DFT results

## kagome Fe$_3$Sn$_2$ (R$\bar{3}$m)
LDA results
spin moment of Fe: 1.80 μB
lab value: ordered moment 2.1 μB (single crystal, for Fe, 5 K, saturation magnetization per Fe)